HfNb₃C₄ (space group Pm3̄m, cubic) | PET-OMAD-S (machine-learned potential) | orientation-averaged linear thermal expansion coefficient αL(300 K) 6.567 ppm/K | mean Gruneisen parameter ⟨γ⟩ (300 K) 1.890 | heat capacity Cp at 300 K 151.44 J/(mol K) | entropy at 298.15 K 152.88 J/(mol K)
RbO₃Br (space group R3m, rhombohedral) | PBEsol | orientation-averaged linear thermal expansion coefficient αL(300 K) 52.80 ppm/K | mean Gruneisen parameter ⟨γ⟩ (300 K) 1.584 | heat capacity Cp at 300 K 109.60 J/(mol K) | entropy at 298.15 K 156.40 J/(mol K) [expt.: standard entropy = 161.1 J/(mol K) (298 K)]
LaZn (space group Pm-3m) | PBEsol | orientation-averaged linear thermal expansion coefficient αL(300 K) 11.80 ppm/K | mean Gruneisen parameter ⟨γ⟩ (300 K) 1.132 | heat capacity Cp at 300 K 50.98 J/(mol K) | entropy at 298.15 K 95.82 J/(mol K)
TiMo (space group Pm3̄m, cubic) | PET-OMAD-S (machine-learned potential) | orientation-averaged linear thermal expansion coefficient αL(300 K) 9.345 ppm/K | mean Gruneisen parameter ⟨γ⟩ (300 K) 1.773 | heat capacity Cp at 300 K 47.52 J/(mol K) | entropy at 298.15 K 64.72 J/(mol K)
AlB₅N₆ (space group P31m, trigonal) | PBEsol | orientation-averaged linear thermal expansion coefficient αL(300 K) 2.052 ppm/K | mean Gruneisen parameter ⟨γ⟩ (300 K) 0.839 | heat capacity Cp at 300 K 118.72 J/(mol K) | entropy at 298.15 K 58.72 J/(mol K)
BeAu (space group Pm3̄m, cubic) | PBEsol | orientation-averaged linear thermal expansion coefficient αL(300 K) 16.31 ppm/K | mean Gruneisen parameter ⟨γ⟩ (300 K) 2.729 | heat capacity Cp at 300 K 47.26 J/(mol K) | entropy at 298.15 K 69.42 J/(mol K)
rock-salt RbF (space group Fm-3m) | PBE | orientation-averaged linear thermal expansion coefficient αL(300 K) 37.64 ppm/K | mean Gruneisen parameter ⟨γ⟩ (300 K) 1.684 | heat capacity Cp at 300 K 51.04 J/(mol K) | entropy at 298.15 K 83.10 J/(mol K) [expt.: linear thermal expansion coefficient = 27.5 10⁻⁶/K (295 K), Grüneisen parameter = 1.411 (rock salt, single crystal, 295 K, ultrasonic pulse), heat capacity = 12.6 cal/(mol K) (298 K), standard entropy = 78 J/(mol K) (298 K)]
BaCd (space group R3̄m, rhombohedral) | PBEsol | orientation-averaged linear thermal expansion coefficient αL(300 K) 19.00 ppm/K | mean Gruneisen parameter ⟨γ⟩ (300 K) 1.169 | heat capacity Cp at 300 K 51.54 J/(mol K) | entropy at 298.15 K 113.84 J/(mol K)
ScPd (space group Pm-3m) | PET-OMAD-S (machine-learned potential) | orientation-averaged linear thermal expansion coefficient αL(300 K) 14.55 ppm/K | mean Gruneisen parameter ⟨γ⟩ (300 K) 2.164 | heat capacity Cp at 300 K 49.12 J/(mol K) | entropy at 298.15 K 78.58 J/(mol K)
Ca3CdO4 (space group Pm-3m) | PBEsol | orientation-averaged linear thermal expansion coefficient αL(300 K) 12.27 ppm/K | mean Gruneisen parameter ⟨γ⟩ (300 K) 1.693 | heat capacity Cp at 300 K 174.24 J/(mol K) | entropy at 298.15 K 178.00 J/(mol K)
rock-salt CaS (space group Fm3̄m, cubic) | PBEsol | orientation-averaged linear thermal expansion coefficient αL(300 K) 13.43 ppm/K | mean Gruneisen parameter ⟨γ⟩ (300 K) 1.459 | heat capacity Cp at 300 K 46.78 J/(mol K) | entropy at 298.15 K 55.70 J/(mol K) [expt.: linear thermal expansion coefficient = 17 10⁻⁶/K (rock salt, 298 K), heat capacity = 47 J/(mol K) (298 K), standard entropy = 13.5 cal/(mol K) (crystalline solid, 298.15 K, low-temperature calorimetry)]
zinc-blende InP (space group F-43m) | PBEsol | orientation-averaged linear thermal expansion coefficient αL(300 K) 4.478 ppm/K | mean Gruneisen parameter ⟨γ⟩ (300 K) 0.606 | heat capacity Cp at 300 K 45.32 J/(mol K) | entropy at 298.15 K 64.56 J/(mol K) [expt.: linear thermal expansion coefficient = 4.55 10⁻⁶/K (zinc blende, 300 K), Grüneisen parameter = 0.6 (high-temperature value, thermal expansion), heat capacity = 45.5 J/(mol K) (300 K), standard entropy = 59.8 J/(mol K) (298 K)]
MgAg (space group R-3m) | PET-OMAD-S (machine-learned potential) | orientation-averaged linear thermal expansion coefficient αL(300 K) 23.20 ppm/K | mean Gruneisen parameter ⟨γ⟩ (300 K) 2.098 | heat capacity Cp at 300 K 49.34 J/(mol K) | entropy at 298.15 K 75.74 J/(mol K) [expt.: MgAg (Pm-3m): heat capacity = 48.8 J/(mol K) (290 to 373 K, mean over 17-100 C); MgAg (Pm-3m): linear thermal expansion coefficient = 21 10⁻⁶/K (293 K)]
SrAlGeH (space group P3m1) | PET-OMAD-S (machine-learned potential) | orientation-averaged linear thermal expansion coefficient αL(300 K) 17.89 ppm/K | mean Gruneisen parameter ⟨γ⟩ (300 K) 1.466 | heat capacity Cp at 300 K 77.48 J/(mol K) | entropy at 298.15 K 104.44 J/(mol K)
Cu3Au-type TaIr₃ | PBEsol | orientation-averaged linear thermal expansion coefficient αL(300 K) 5.785 ppm/K | mean Gruneisen parameter ⟨γ⟩ (300 K) 2.283 | heat capacity Cp at 300 K 97.60 J/(mol K) | entropy at 298.15 K 137.36 J/(mol K)
cubic AlSb | PET-OMAD-S (machine-learned potential) | orientation-averaged linear thermal expansion coefficient αL(300 K) 2.537 ppm/K | mean Gruneisen parameter ⟨γ⟩ (300 K) 0.293 | heat capacity Cp at 300 K 45.50 J/(mol K) | entropy at 298.15 K 65.10 J/(mol K) [expt.: linear thermal expansion coefficient = 4.88 10⁻⁶/K (zincblende), Grüneisen parameter = 0.6 (high-temperature value, thermal expansion), heat capacity = 46.4 J/(mol K) (zincblende, 298.15 K), standard entropy = 15.53 cal/(mol K) (298 K)]